Computed values

At the PBEsol level, SnCdTe2 in P-4m2 shows a density of 5.139 g/cm³, a mean distance to the nearest neighbour of 2.891 Å, a lattice constant a of 4.704 Å, a lattice constant c of 7.102 Å and a mean distance from the Sn site to its 4 nearest neighbours of 3.072 Å.
According to a learned potential, quasi-harmonic to first order, on a structure that the potential relaxed and DFT didn't, silver diphosphide (AgP2) in P2_1/c has a mean linear thermal expansion at 300 K by a learned potential of 10.2 10⁻⁶/K, a mean linear thermal expansion from 300 to 1000 K by a learned potential of 11.1 10⁻⁶/K, a mean Grüneisen parameter at 300 K by a learned potential of 1.17 and a thermal pressure coefficient at 300 K by a learned potential of 2.27 MPa/K.
According to r2SCAN+rVV10, Na2ZnBr4 in I-42m has a net magnetic moment of 0.00 μB per atom.
At the PBE level, Nb4Ru3 in R-3 shows a volume of 16.2 Å³ per atom.
According to r2SCAN with spin-orbit coupling in second variation, Cs2CrCl5 in P4/mmm has an orbital moment of the most magnetic atom in r2SCAN of -0.022 μB.
At the r2SCAN+rVV10 level, GeBrCl in R-3 shows a formation energy of -0.71 eV per atom.
According to PBEsol, KMgP in P4/nmm has an elastic constant C44 of 15.49 GPa, a highest zone-centre vibration of the computed cell of 341.7 cm⁻¹, a Poisson's ratio (Hill average) of 0.227, a longitudinal speed of sound in a polycrystal of 5.357 km/s, a transverse speed of sound in a polycrystal of 3.183 km/s and an elastic Debye temperature of 361.2 K.
According to r2SCAN with the coupling to phonons, TiRuIrIn in P42/mmc has a Sommerfeld coefficient γ in r2SCAN of 1.63 mJ/(mol K²).
In the lab, ZnS (2H, P63mc) at ambient pressure shows a band gap of 3.91 eV (2 K, gap at Gamma). According to GW (G0W0@PBE), wurtzite zinc sulphide (under 2.5 GPa) has a calculated band gap of 3.58 eV.
Experiment gives PdBe (Pm-3m) a density of 8.54 g/cm³ (X-ray density) and a = 2.82 Å (cP2). According to PBEsol, B2 PdBe has a density of 8.742 g/cm³, a mean distance to the nearest neighbour of 2.424 Å, a lattice constant a of 2.799 Å and a mean distance from the Be site to its 8 nearest neighbours of 2.424 Å.
At the PBE level, Ba2MgCdGe2 in Pmc21 shows a net magnetic moment of 0.00 μB per atom.
At the r2SCAN+rVV10 level, Bi2Sn2Te2S3 in P-3m1 shows a formation energy of -0.38 eV per atom.
At the r2SCAN level, YbAg5 in F-43m shows a density of 10.03 g/cm³, a cohesive energy of 2.89 eV/atom and a states at Fermi level of 0.539 per eV per atom.
At the r2SCAN+rVV10 level, ZnGaSbTe in P3m1 shows a formation energy of -0.35 eV per atom.
At the r2SCAN level, LiNb2Pd2 in I4/mmm shows a formation energy of -0.31 eV per atom.
According to r2SCAN, Hf3Ta2Si3N in P6_3/mcm has a net magnetic moment of 0.00 μB per atom.
At the r2SCAN level, Mn13Fe4Co3B19 in P1 shows a density of 6.75 g/cm³, an energy above competing phases of 41 meV/atom, a cohesive energy of 5.30 eV/atom and a states at Fermi level of 0.39 per eV per atom.
According to r2SCANh, La4Ti3O9S3 in P4/nmm has a net magnetic moment of 0.00 μB per atom.
According to r2SCAN, Mn2FeTaO6 in R3 has a calculated least direct gap of 1.18 eV.
According to r2SCAN, SmIn6Ge in Pmma has a formation energy of -0.24 eV per atom.
At the r2SCAN+D3(BJ)-ATM level, a 2D form of TiGePTe2 in R3m (thickness 1 layer) shows a cleavage energy of 0.35 J/m².
At the PBE level, Cs3Tl3SnBi2 in Pmn2_1 shows a net magnetic moment of 0.00 μB per atom.
Experiment gives NaRhO2 (R-3m) a band gap of 1.8 eV (298 K, UV-vis diffuse reflectance). At the PBE0@PBE level, O3-NaRhO2 shows a calculated smallest direct gap of 4.016 eV.
According to HSE06, SrBeSi2N4 in P-62c has a calculated band gap of 4.21 eV.
According to r2SCAN+D4, wurtzite AlN in P63mc (at 12 GPa) has a hole mass (harmonic mean over directions) of 0.705 m_e.
In the lab, unstrained TiC (Fm-3m) shows a density of 4.9 g/cm³ (fibre). According to PBEsol, rock-salt titanium monocarbide in Fm-3m (+1.6% equibiaxial strain in (110)) has a density of 4.913 g/cm³, a mean distance to the nearest neighbour of 2.154 Å, a shortest distance from Ti to its first shell of neighbours of 2.154 Å, a longest distance from Ti to its first shell of neighbours of 2.181 Å and a strain normal to the (110) plane of -0.885 %.
According to r2SCAN, Li2PtO2 in C2/m has a density of 7.58 g/cm³, an energy above competing phases of 103 meV/atom and a cohesive energy of 4.30 eV/atom.
According to LAK, TaNbO5 in Pm (-1% uniaxial strain along [100]) has a calculated band gap of 2.34 eV.
According to PBE, TbCoSi2 in Cmcm has a formation energy of -0.79 eV per atom.
According to r2SCAN+rVV10, TlInBr4Cl2 in C2 has a net magnetic moment of 0.00 μB per atom.
According to r2SCAN, Li2AlGaTe4 in I-4 has a hole mass (harmonic mean over directions) of 0.416 m_e.
At the HSE06 level, BaSr2Ta2O8 in R-3m shows a net magnetic moment of 0.00 μB per atom.